Computed values

We ran HSE on spinel Fe₂CoO₄ and found that its computed band gap is 1.69 eV.
When cubic BP is calculated with GW (G₀W₀@PBE), the computed band gap is 1.96 eV. In experiments on BP (F-43m), the band gap is 2.0 eV (300 K).
When BaAlGeH (P3m1) (+2% biaxial strain in the (0001) plane, other dimensions held) is calculated with HSE06@PBE, the computed band gap is 1.09 eV.
We ran HSE06@PBE on the (11-20) surface of Al2CO (P-6m2) (8.7 Å film) and found that its computed band gap is 3.19 eV.
When SnGe2Te3 (Cm) (-3% biaxial strain in the (100) plane, other dimensions held) is calculated with HSE06@PBE, the computed band gap is 0.21 eV.
When LiThSb (P4/nmm) is calculated with r²SCAN, the computed band gap is 0.00 eV.
We ran GW (G₀W₀@PBE) on GaBP₂ (P3m1) and found that its computed band gap is 1.02 eV.
When CaCeCuO4 (Aem2) (+1% biaxial strain in the (001) plane) is calculated with DFT-LDA, the computed band gap is 0.00 eV.
We ran HSE on CuTe₂Cl (P2₁/c) and found that its computed band gap is 1.19 eV. In the lab, CuTe2Cl (P21/c) shows an optical gap of 1.2 eV (single crystal, 298 K, spectral reflectance).
When CoBaGeO₄ (Cc) is calculated with r2SCAN+U, the computed band gap is 2.96 eV.
We ran HSE on MgSO4 (P-43m) and found that its computed band gap is 6.99 eV.
When MgZn3Te4 (I-42m) is calculated with HSE06@PBE, the computed band gap is 2.33 eV. As measured, MgZn3Te4 (alloy, F-43m) has a band gap of 2.4 eV (UV-vis-NIR transmittance).
When KLiBeH4 (P63) is calculated with HSE, the computed band gap is 6.40 eV.
We ran r²SCAN on Li3MgPd2Si2 (R3m) and found that its computed band gap is 0.00 eV.
When Rb3Pt2Sc3S10 (Cm) (start: r²SCAN) is calculated with GW (G₀W₀@r2SCAN), the computed band gap is 2.69 eV.
When Sr₂BiScO₆ (strontium bismuth scandium oxide) (R-3) is calculated with G0W0 with spin-orbit coupling, the computed band gap is 4.37 eV.
When α-B (R-3m) (at 5 GPa) is calculated with HSE06@PBE, the computed band gap is 1.76 eV. When B (phase not stated) at ambient pressure is measured, the band gap is 1.5 eV (approximate).
When half-Heusler ScNiSb (F-43m) is calculated with HSE, the computed band gap is 0.43 eV. Experiment gives it a band gap of 0.38 eV (Arrhenius fit of resistivity).
We ran r²SCAN on KTlTe₃ (potassium thallium telluride) (P1) and found that its computed band gap is 0.83 eV.
We ran HSEsol on TiSiO₄ (C2) (+4.5% uniaxial strain along [001]) and found that its computed band gap is 5.28 eV.
We ran r²SCAN on YHfSb (I4/mmm) and found that its computed band gap is 0.00 eV.
We ran HSE on AlNbO4 (P-4m2) and found that its computed band gap is 3.62 eV.
When TiSiC₂ (P3m1) (+1% uniaxial strain along [0001]) is calculated with GGA-PBEsol, the computed band gap is 1.04 eV.
When LiBaP (lithium barium phosphide) (P-6m2) is calculated with HSE, the computed band gap is 1.36 eV.